Calculated properties

With DFT-LDA, we obtain for SrMg<sub>2</sub>Ti<sub>2</sub>O<sub>7</sub> (Imm2, #44) (remark: doubtful: it includes the strain energy of another functional's geometry) a formation energy of -3.38 eV/atom.

With r2SCAN meta-GGA, we obtain for ordered Zr<sub>0.5</sub>Ti<sub>0.5</sub>Mn<sub>2</sub> (P6<sub>3</sub>mc, #186) a volume of 15.5 Å³/atom.

With HSE06 hybrid DFT, we obtain for Ca2AgTaO6 (P21/m) a calculated band gap of 1.67 eV.

Calculations on NaCuCl<sub>3</sub> (P-1, #2) with r2SCAN+U+rVV10 yield a mean Bader charge (Na) of 0.88 e, a mean Bader charge (Cu) of 1.01 e and a mean Bader charge (Cl) of -0.63 e.

Calculations on Hf2CN (P4/mmm) with r2SCAN meta-GGA (remark: metallic, and in good metals electrons carry most of the heat) yield an electronic thermal conductivity by Wiedemann Franz at 300 K of 60 W/(m K), a bulk over shear modulus of 1.30, a longitudinal sound speed of 6.39 km/s, a transverse sound speed of 3.94 km/s, a mean sound speed of 4.35 km/s, a Debye temperature of 565 K and a minimum lattice thermal conductivity of 1.5 W/(m K).

With r2SCAN+rVV10, we obtain for CaPb<sub>3</sub>Br<sub>8</sub> (R-3m, #166) a mean Bader charge (Ca) of 1.58 e, a mean Bader charge (Pb) of 1.18 e and a mean Bader charge (Br) of -0.64 e.

With r2SCAN meta-GGA, we obtain for Y<sub>3</sub>TiGa<sub>12</sub> (P4/mmm, #123) a states at the Fermi level of 0.40 per eV per atom.

Calculations on VSe<sub>2</sub>I<sub>2</sub> (C2/m, #12) with r2SCAN+D4 yield a net magnetic moment of 0.00 μB/atom.

Calculations on MnAl<sub>2</sub>Se<sub>3</sub>S (P1, #1) with r2SCAN meta-GGA yield an electrons per atom (filled shells, Mn 3d) of 5.3, a band centre from the valence band top (filled shells, Mn 3d) of -2.45 eV, an electrons per atom (filled shells, Al 3p) of 1.6, an electrons per atom (filled shells, Se 4p) of 4.7, a band centre from the valence band top (filled shells, Se 4p) of -2.19 eV and an electrons per atom (filled shells, S 3p) of 4.8.

With HSE06 hybrid DFT, we obtain for Sc<sub>2</sub>Pt<sub>4</sub>ZnCd (Cmmm, #65) a volume of 16.4 Å³/atom.

Calculations on B1 MgO(100) on a PbFCl-type LaSF(001) substrate with r2SCAN+rVV10 yield a work of separation of 0.373 J/m², a shortest distance across of 2.93 Å and an interface dipole of -0.0758 eV.

With r2SCAN+rVV10, we obtain for TlGeF3 (P21/m) a hole mass (along b) of 0.80 m_e, a hole mass (at 19° from [10−1]) of 1.3 m_e and a hole mass (at 4° from [101]) of 2.5 m_e.

With r2SCAN meta-GGA, we obtain for Ag<sub>5</sub>In (C2/m, #12) a states at the Fermi level of 0.28 per eV per atom.

With WC, we obtain for SrPtCu (P-6m2) (on the lattice of SrPtZn) a density of states within about 0.2 eV of the Fermi level of 0.385 states/eV per atom and a mean Fermi velocity of 6.594 10⁵ m/s.

With r2SCAN meta-GGA, we obtain for Ca<sub>4</sub>GeSb (P4/mmm, #123) an electrons per atom (filled shells, Sb 5p) of 5.0 and a band centre from the Fermi level (filled shells, Sb 5p) of -3.05 eV.

With r2SCAN meta-GGA, we obtain for Cs<sub>2</sub>CaH<sub>4</sub> (I4/mmm, #139) an electronic permittivity by r2SCAN of 3.02.

Calculations on CuGa<sub>2</sub>Te<sub>4</sub> (P-42m, #111) with DFT (PBEsol) yield a formation energy of -0.19 eV/atom.

With r2SCAN shifted to the HSE06 gap, we obtain for SrAg<sub>2</sub>GeO<sub>4</sub> (I222, #23) a calculated onset above band gap of 1.33 eV, an onset of direct absorption at 10 per μm of 3.86 eV, a direct absorption at 589 nm of 0.00 per μm and an efficiency of an ideal solar cell 0.5 μm thick by direct absorption of 4.9 %.

With r2SCAN meta-GGA, we obtain for MnAl<sub>2</sub> (I4/mmm, #139) a ratio of the second-greatest to the greatest of the three principal plasma energies of 1, a share of sunlight that a flat surface absorbs of 44 %, a transmittance of daylight through a film 200 nm thick of 0.00 %, a plasmonic quality −ε1/ε2 at 555 nm of 0.00, a reflectance at 555 nm of 47 % and a contrast of the reflectance between polarisations at 555 nm of 1 points.

With r2SCAN meta-GGA, we obtain for Ga<sub>5</sub>Si (P-1, #2) a formation energy of 0.03 eV/atom.

With r2SCAN meta-GGA, we obtain for Sr2AuZn4Al3 (P-4m2) a shear modulus of 23.2 GPa, a Young's modulus of 61.7 GPa, a Poisson ratio of 0.33, a density of 5.70 g/cm³, a hydrostatic bulk modulus of 59.7 GPa and a universal anisotropy index of 0.83.

With r2SCAN meta-GGA, we obtain for MgCoIn (Pmmm, #47) a mean field temperature of 1230 K, a Curie Weiss temperature of -630 K and a magnon bandwidth of 724 meV.

With r2SCAN+rVV10, we obtain for BeGeSb2 (I-42d) an electrons per atom (filled shells, Ge 4s) of 1.4, a band centre from the valence band top (filled shells, Ge 4s) of -9.31 eV, an electrons per atom (filled shells, Ge 4p) of 2.7, a band centre from the valence band top (filled shells, Ge 4p) of -3.91 eV, an electrons per atom (filled shells, Sb 5s) of 1.4 and a band centre from the valence band top (filled shells, Sb 5s) of -9.86 eV.

Calculations on HfTi<sub>2</sub>S<sub>6</sub> (P-31m, #162) ((0001) biaxial strain, ε<sub>∥</sub> = -1.5%, ε<sub>⊥</sub> = 0) with r2SCAN+D3(BJ) yield a lowest optical phonon at the zone centre (negative if imaginary) of 74.73 cm⁻¹.

In the lab, FeO (Fm-3m) shows an ordered moment of 4.03 μB (for Fe, for the composition Fe₀.₉₉O, at 8 K, by neutron diffraction, on a powder). With r2SCAN+rVV10, we obtain for FeO (Fm-3m, #225) a spin moment of Fe of 3.46 μB.

Calculations on CoNi<sub>2</sub>Pt<sub>8</sub> (C2/m, #12) with r2SCAN meta-GGA yield a quadrupole coupling size (Ni) of 17.9 MHz and a highest NQR line (Ni) of 9.02 MHz.

With r2SCAN+rVV10, we obtain for C<sub>17</sub>H<sub>12</sub>O<sub>3</sub>S (P2<sub>1</sub>, #4) an electron mass (along b) of 1.4 m_e and an electron mass (normal to the bc plane) of 25 m_e.

Calculations on ScHf<sub>2</sub>Fe<sub>4</sub>Ge<sub>4</sub> (Immm, #71) with r2SCAN meta-GGA yield an electrons per atom (filled shells, Sc 3d) of 1.9, a band centre from the Fermi level (filled shells, Sc 3d) of -2.19 eV, an electrons per atom (filled shells, Hf 5d) of 3.2, a band centre from the Fermi level (filled shells, Hf 5d) of -2.72 eV, an electrons per atom (filled shells, Fe 3d) of 6.8 and a band centre from the Fermi level (filled shells, Fe 3d) of -2.55 eV.

Calculations on CsRbTe (F-43m, #216) with HSE06 hybrid DFT yield a lowest optical phonon at the zone centre (negative if imaginary) of 60.55 cm⁻¹.

Calculations on the (100) surface of BaRhPdSb2 (P4/nmm) (4.7 Å film) with r2SCAN meta-GGA yield a density of states within about 0.2 eV of the Fermi level of 0.515 states/eV per atom.

With r2SCAN+rVV10, we obtain for K3PrNd2S6 (C2/m) a distance to the next valence band of 0.00 eV.

With r2SCAN meta-GGA, we obtain for LiTaO2 (P63/mmc) a density of 9.63 g/cm³, an energy above competing phases of -28 meV/atom and a cohesive energy of 6.39 eV/atom.